How well do first-principles methods describe CaB2O4 (Pbcn)?

Formation energy
- calculated, r2SCAN+rVV10: -2.949 eV/atom
- calculated, PBE0: -2.814 eV/atom
- calculated, r2SCANh: -2.932 eV/atom
- calculated, r2SCAN0: -2.959 eV/atom
- calculated, DFT (r2SCAN): -2.913 eV/atom
- calculated, DFT-PBEsol: -2.76 eV/atom
- calculated, hybrid DFT (HSE06): -2.808 eV/atom
- experiment: -2031 kJ/mol, or -3.0071 eV/atom (formation enthalpy, 298 K)
- experiment: -2077 kJ/mol, or -3.075 eV/atom (formation enthalpy, 298 K)

Heat capacity at 300 K
- calculated, r2SCAN, quasi-harmonic to first order, at constant pressure, with the electrons' part, if any: 104.3 J/(K mol CaB2O4)
- experiment: 103.98 J/(mol K) (heat capacity, single crystal, 298 K)
- experiment: 104 J/(mol K) (heat capacity, 298 K)
- experiment: 103.9 J/(mol K) (heat capacity, 298 K)
- experiment: 104.4 J/(mol K) (heat capacity, 300 K)

Volume
- calculated, hybrid DFT (HSE06): 11.15 Å³/atom
- calculated, r2SCANh: 10.94 Å³/atom
- calculated, r2SCAN+rVV10: 10.81 Å³/atom
- calculated, PBE0: 11.14 Å³/atom
- calculated, r2SCAN0: 10.87 Å³/atom
- calculated, DFT-PBEsol: 10.93 Å³/atom
- calculated, DFT (r2SCAN): 10.99 Å³/atom
- experiment: 10.98 Å³/atom (diffraction)

Density
- calculated, r2SCAN+rVV10: 2.76 g/cm³
- calculated, DFT (r2SCAN): 2.71 g/cm³
- calculated, r2SCANh: 2.72 g/cm³
- calculated, DFT-PBEsol: 2.73 g/cm³
- calculated, r2SCAN0: 2.74 g/cm³
- calculated, PBE0: 2.68 g/cm³
- calculated, hybrid DFT (HSE06): 2.67 g/cm³
- experiment: 2.702 g/cm³ (I)
- experiment: 2.7 g/cm³ (orthorhombic)
- experiment: 2.715 g/cm³ (single crystal, X-ray density, X-ray diffraction)